{"formula": "hexagonal Ge2Sb2Te5", "sg": "P-3m1", "xc": "r2SCAN+rVV10 shifted to the HSE06 gap", "long-wavelength limit of the optical refractive index n∞": 6.66, "optical permittivity ε_opt": 44.4, "refractive index at 589 nm": 5.05, "long-wavelength birefringence": 0.519, "birefringence at 589 nm": 0.079, "direct absorption onset at α = 1 μm⁻¹ [eV]": 0.62, "experiment": "Ge2Sb2Te5 (alloy, Fm-3m): electronic permittivity 37.1 (film, FTIR reflectance and ellipsometry); Ge2Sb2Te5 (hexagonal, P-3m1): refractive index 3.9 (film, at 650 nm)"}
{"formula": "Rb2PuO3", "sg": "C2/m", "xc": "r2SCAN shifted to the HSE06 gap", "refractive index at 589 nm normal to the ab plane": 1.82, "refractive index along the a axis at 589 nm": 2.06, "refractive index along the b axis at 589 nm": 2.08}
{"formula": "Bi6SbO12", "sg": "R-3", "xc": "r2SCAN", "calculated band gap including spin-orbit coupling [eV]": 0.00}
{"formula": "SiC", "sg": "P2_1/m", "case": "under an applied pressure of 2.5 GPa", "xc": "HSE06", "calculated Eg [eV]": 0.0, "experiment": "SiC (6H, P63mc) at ambient pressure: band gap 3.02 eV (298 K)"}
{"formula": "Ni4Au2Si7", "sg": "C2/m", "xc": "r2SCAN", "electronic density of states at the Fermi level N(EF) [per eV per atom]": 0.14}
{"formula": "LiFeSnPbO6", "sg": "R3", "xc": "LDA+SOC", "total magnetic moment per atom [Bohr magnetons per atom]": 0.1}
{"formula": "Co2Si", "sg": "Fm-3m", "case": "-2% biaxial strain in the (001) plane", "xc": "PBEsol", "lowest zone-center optical phonon frequency (negative if imaginary) [1/cm]": 235.7}
{"formula": "Zn2SnF6", "sg": "P-31m", "xc": "r2SCAN", "average Zn Bader charge [e]": 1.51, "average Sn Bader charge [e]": 1.71, "average F Bader charge [e]": -0.79}
{"formula": "LaAgMgIn4", "sg": "P4/mmm", "xc": "PET-OMAD-S (machine-learned potential)", "volume [Å3/atom]": 25}
{"formula": "Ga2Te2Se", "sg": "Cc", "xc": "r2SCAN+rVV10", "Ga–Se nearest-neighbor distance [angstrom]": 2.48, "Ga–Te nearest-neighbor distance [angstrom]": 2.54}
{"formula": "Rb3VO3S", "sg": "R3c", "xc": "r2SCAN", "bandgap (r2SCAN, SOC not included) [eV]": 3.58}
{"formula": "ordered BaGe2.5Si1.5O9", "sg": "P-6", "xc": "r2SCAN", "average atomic basin volume of barium from Bader analysis [Å3]": 26.1, "average atomic basin volume of germanium from Bader analysis [Å3]": 7.0, "average atomic basin volume of silicon from Bader analysis [Å3]": 2.8, "average atomic basin volume of oxygen from Bader analysis [Å3]": 15.4}